## Na2Ti3Cl8 (R3m)
r²SCAN results
calculated least direct gap: 0.44 eV

## InScN2 (P-4m2), constrained to the InGaN2 lattice
PBE results
hole mass (harmonic mean over directions): 0.983 m_e

## rock-salt HfN (Fm-3m), at 4.5 gigapascals
PBE results
density of states within about 0.2 eV of the Fermi level: 0.306 states/eV per atom
mean Fermi velocity: 10.80 10⁵ m/s
Drude plasma energy (mean over directions): 9.262 eV
resistivity times mean free path, ρλ (mean over directions): 6.539 10⁻¹⁶ Ω m²
experimental value: HfN (Fm-3m): plasma energy 7.3 eV (film, 295 K, Drude-Lorentz fit to published optical spectra)

## ReOsB4 (Pmma)
PBE results
volume: 9 Å³/atom

## rutile GeO2
DD-RSH-CAM with spin-orbit coupling results
calculated band gap: 5.2 eV
experimental value: band gap 4.6 eV (rutile, single crystal, spectroscopic ellipsometry)

## LuAuSe2 (R-3m)
r2SCAN+rVV10 results
density: 7.79 g/cm³
cohesive energy: 4.63 eV/atom

## IrO2 (P42/mnm)
LDA results
density of states within about 0.2 eV of the Fermi level: 0.455 states/eV per atom

## InGa2Se3 (P1)
r2SCAN+rVV10 results
volume: 26 Å³/atom